According to r2SCAN meta-GGA, tetragonal AsB2P (I-42d) has a vibrational free energy at 50 K of 92 meV/atom, a vibrational free energy at 100 K of 91 meV/atom, a vibrational free energy at 200 K of 87 meV/atom, a vibrational free energy at 298 K of 77 meV/atom, a vibrational free energy at 600 K of 16 meV/atom and a vibrational free energy at 1000 K of -118 meV/atom. According to HSEsol, monoclinic AuNb4 (C2/m) has a N(E) within ~0.2 eV of EF of 0.722 states/eV per atom. At the r2SCAN meta-GGA level, cubic GdNi2O4 (Fd-3m) shows a net magnetization of 1.43 Bohr magnetons per atom. According to r2SCAN meta-GGA, monoclinic Ba2BiGaPd6 (C2/m) has a free-carrier plasma energy without interband screening of 2.61 eV, a smallest principal Drude plasma energy ħω_p of 1.91 eV, a lowest plasmon excitation energy of 21.09 eV, a solar absorptance at zero transmittance of 47 %, a daylight transmission at 10 nm thickness of 25 % and a spectral width of the hyperbolic regime of 0.00 eV. At the r2SCAN+U level, LiCeSn2Br8 (P2/m) shows an electron DOS effective mass of 22 m0, a Nc at 300 K of 2.6e+21 per cm³, an E(next same-spin CB) − E(lowest CB) of 0.00 eV, an E_CBM(opposite spin) − E_CBM of 0.81 eV, a density of states effective mass of holes of 19 m0 and a 300 K effective density of valence-band states NV of 2.1e+21 per cm³. At the r2SCAN+rVV10 level, orthorhombic AsSbTe3 (Pnma) (at a temperature of 300 K) shows a lattice thermal conductivity κL of 0.82 W/(m K), an isotopically pure lattice thermal conductivity of 0.82 W/(m K), a lattice thermal conductivity at a crystallite size of 100 nm of 0.67 W/(m K), a lattice component of thermal diffusivity of 0.64 mm²/s, a volumetric heat capacity at constant volume of 1.28 MJ/(m³ K) and a specific-heat-weighted anharmonic phonon linewidth in percent of frequency of 4.1. At the r2SCAN meta-GGA level, cubic Al3Np (Pm-3m) shows a V/N of 19.4 A^3/atom. At the r2SCAN meta-GGA level, monoclinic BeMg3S2Te2 (Cm) shows an E_f of -1.12 eV/atom. According to HSE06 hybrid DFT, a (010) film of ScAsTe (about 8 Å thick (on the ordered crystal's own axes), with P for the outermost As) has a valence band maximum below the vacuum level of 4.63 eV. In experiments on bulk YTaN2O (alloy, Pnma), the band gap is 2.1 eV (diffuse reflectance). According to HSE06 hybrid DFT, the (110) surface of YTaN2O (Pmc21) (9.0 Å film) has a theoretical bandgap of 2.80 eV. According to r2SCAN meta-GGA, BaCaGa4O8 (Imm2) has a highest linear electro-optical (Pockels) coefficient of 1.33 pm/V, a largest EO figure of merit n³r of 7.92 pm/V and a largest n³r divided by the dielectric constant along the field of 0.67 pm/V. According to HSE06 hybrid DFT, white tin (Sn) has a lowest optical phonon frequency at Γ (imaginary shown as negative) of 47.39 1/cm. According to r2SCAN meta-GGA, the (211) surface plane of C15 Co2Hf has a surface energy σ of 2.61 J/m². At the r2SCAN meta-GGA level, tetragonal GeMnY (P4/nmm) shows a net magnetization of 0.00 Bohr magnetons per atom. According to r2SCAN+rVV10, triclinic Cu4Se5W (P-1) has a V/N of 21.5 A^3/atom. Experimentally, PbF2 (Fm-3m) has a highest zone-centre phonon of 257 cm⁻¹ (300 K, Raman scattering). According to r2SCAN+D4, PbF2 (Fm-3m) (remark: without LO-TO splitting) has a highest phonon wavenumber at q = 0 (without LO–TO splitting) of 245 1/cm. According to r2SCAN+rVV10, Ag(111) (Fm-3m)/La4Ti3O12(0001) (R-3) has a d_min (film–substrate) of 2.68 Å and a dipole potential step across the interface of 1.87 eV. According to r2SCAN+rVV10, monoclinic Ba8N2S (C2/m) has an elastic tensor component C46 of -2.0 GPa. According to r2SCAN meta-GGA, La2ScCu3Ge4 (P-4m2) has a N(EF) of 0.14 per eV per atom. According to DFT (PBEsol), orthorhombic CdSeTeZn (I2_12_12_1) has a lowest optical phonon frequency at Γ (imaginary shown as negative) of 43.60 1/cm. According to r2SCAN meta-GGA, melt-quenched amorphous 26SiO2–12TiO2–6BaO–56TeO2 (mol%) (remark: a learned potential made the glass) has a DC dielectric constant of 15.140. According to r2SCAN meta-GGA, orthorhombic AuLiMgS2 (Pccm) has a theoretical bandgap of 2.37 eV. According to r2SCAN+rVV10, AlTi4N3(0001) (P6_3/mmc)/SiGe(110) (F-43m) (remark: this method failed a lab check: work of separation) has a work of separation of 3.82 J/m². According to r2SCAN+U, monoclinic BBiCo2O10P2 (P2_1/m) has a Co quadrupolar coupling constant CQ (absolute value) of 80.9 MHz, a highest ν_NQR(Co) of 15.8 MHz, a principal component of the electric field gradient at the boron site of -0.56 ×10²¹ V/m², a η of the EFG at B of 0.86, a B quadrupolar coupling constant CQ (absolute value) of 0.547 MHz and a highest ν_NQR(B) of 0.305 MHz. At the r2SCAN meta-GGA level, hexagonal CuGeNd3S7 (P6_3) shows an elastic tensor component C11 of 124 GPa, an elastic tensor component C12 of 40.5 GPa, an elastic tensor component C13 of 50.7 GPa, an elastic tensor component C33 of 95.6 GPa and an elastic tensor component C44 of 37.4 GPa. At the r2SCAN meta-GGA level, CdBe2F6 (C2/c) shows an effective mass of holes at 7° to the a-axis of 1.9 m0, an effective mass of holes in the b direction of 4.0 m0 and a mh at 7° to the (001) plane normal of 39 m0. At the r2SCAN meta-GGA level, trigonal C8LuMo4Sc3 (P-3m1) shows an E_f of -0.42 eV/atom. At the r2SCAN meta-GGA level, tetragonal Ir4Sn6Zr (I-42m) shows a V/N of 21.1 A^3/atom. At the r2SCAN meta-GGA level, orthorhombic AuLiS (Fddd) shows a frequency of the highest polar LO mode of 375 1/cm. At the r2SCAN+rVV10 level, rhombohedral AgBi5Te2 (R3m) shows an E_f of -0.07 eV/atom. According to r2SCAN meta-GGA, monoclinic Ge2La3Zn4 (C2/m) (remark: metallic, and in good metals electrons carry most of the heat) has a bulk/shear modulus ratio of 1.70, a longitudinal speed of sound of 4.33 km/s, a S-wave velocity VS of 2.49 km/s, a Debye velocity of 2.76 km/s, a Debye temperature of 288 K and a glass limit of κ_lat of 0.64 W/(m K). According to r2SCAN meta-GGA, the (131) surface plane of orthorhombic AuNNi3 (Cmcm) (nonmagnetic calculation) has a surface energy σ of 1.47 J/m².